crystal; space group; system; experimental value; functional; remark; result
NH4FeS2; C2/m; transition: Néel; -; PBE linear response, Monte Carlo; -; linear-response Néel temperature T_N 232 K
Pb2BiTaO6; Amm2; +1% biaxial strain in the (001) plane, other dimensions held; -; PBEsol; -; effective mass of electrons 0.54 m_e
TlAlCr2O8; C2/m; -; -; r2SCAN; -; V/N 14.9 Å3/atom
PbGe2F10; P-1; -; -; r2SCAN; -; "mass density 5.35 g/cc; E_hull (compound itself excluded from the hull) 4 meV atom⁻¹; E_coh per atom 4.11 eV atom⁻¹"
LiBaCoH6; Cm; -; -; r²SCAN, of the electrons alone, at long wavelengths; -; "index of refraction 1.892; Δn 0.071"
Na2HgO2; I4/mmm; -; -; PBEsol; -; incompressibility 47 GPa
ordered W0.5Mo0.5O3; P4cc; -; -; PW91; -; theoretical energy gap 0.68 eV
Zn2(NO3)Cl3; C2; -; -; r²SCAN+rVV10; -; "max. k_t² 4.0 %; largest d_33 over all crystal orientations 12.9 pC/N; largest e_33 over all crystal orientations 0.22 C/m2; maximum longitudinal piezoelectric voltage coefficient 306.5 mV m/N; hydrostatic piezoelectric strain constant 4.9 pC/N; largest shear piezoelectric strain constant 32.5 pC/N"
ordered Li2Se0.25S0.75; Pm-3m; -; -; r²SCAN+rVV10; -; m_h* (harmonic average over directions) 0.698 m_e
LiCaLaN2; P3m1; -; -; PBEsol; -; mass density 4.58 g/cc
Ca2PCl; R-3m; -; -; r2SCAN; -; clamped-ion permittivity ε_∞ computed with the r2SCAN functional 5.00
SiZr2TiO8; C2/m; -; -; PBEsol; -; formation energy -3.10 eV atom⁻¹
Cs2CaTe2; Ibam; -; -; DD-r²SCANH with spin-orbit coupling; -; DD-r2SCANH minimum direct gap minus fundamental gap 0.29 eV
EuCuSF; P4/nmm; -; -; r2SCAN; the magnetic order is undecided; magnetic moment per atom 1.75 μB per atom
Mg7V2O9; P-31m; -; -; PBE; -; "mass density 3.97 g/cc; E_hull (compound itself excluded from the hull) 83 meV atom⁻¹; E_coh per atom 5.19 eV atom⁻¹"
HgIn2Se4; Pc; -; -; r²SCAN+rVV10; -; "hole effective mass in the heaviest direction 1.42 m_e; splitting between the top two valence bands at the VBM 0.04 eV; smallest vertical gap to the next band up among states near the conduction band edge 0.84 eV; closest approach in energy of the top valence band to the next lower band around the VBM 0.00 eV; heavier-carrier mean m* 1.24 m_e"
Ba4BiSb; I4mm; -; -; LDA; -; V/N 41.0 Å3/atom
Sm4Mn2Sb3O4; I4/mmm; -; -; r2SCAN; 4f moments left out; magnetic moment per atom 0.00 μB per atom
Hf3AlN; Cmcm; -; Hf3AlN (phase not stated): density = 11.2 g/cm³ (ceramic); r²SCAN+rVV10; -; "mass density 11.61 g/cc; E_hull (compound itself excluded from the hull) -33 meV atom⁻¹; E_coh per atom 6.80 eV atom⁻¹; density of states at the Fermi level 0.46 per eV per atom"
Cu3Ru7O20; Cmmm; -; -; r2SCAN; -; "largest site-resolved magnetic moment 0.91 μ_B; saturation magnetization 0.01 T; Fermi-level spin polarization magnitude 16 %"
Fe2Co2Ir3Pd; R3m; -; -; r2SCAN; -; "mass density 14.11 g/cc; E_hull (compound itself excluded from the hull) 130 meV atom⁻¹; E_coh per atom 5.53 eV atom⁻¹; density of states at the Fermi level 0.70 per eV per atom"
8H-ZnS; P63mc; -4.5% (0001) biaxial strain, out-of-plane dimension fixed; unstrained ZnS (F-43m): highest zone-centre phonon = 276.9 cm⁻¹ (inelastic neutron scattering at room temperature); PBEsol; without LO-TO splitting; top zone-centre optical mode 383 cm-1
YSb7; Pm-3m; -; -; PBE; -; magnetic moment per atom 0.00 μB per atom
LiF·2H2O; P42/m; -; -; r²SCAN+rVV10; -; "mass density 1.45 g/cc; E_hull (compound itself excluded from the hull) 35 meV atom⁻¹; E_coh per atom 3.76 eV atom⁻¹"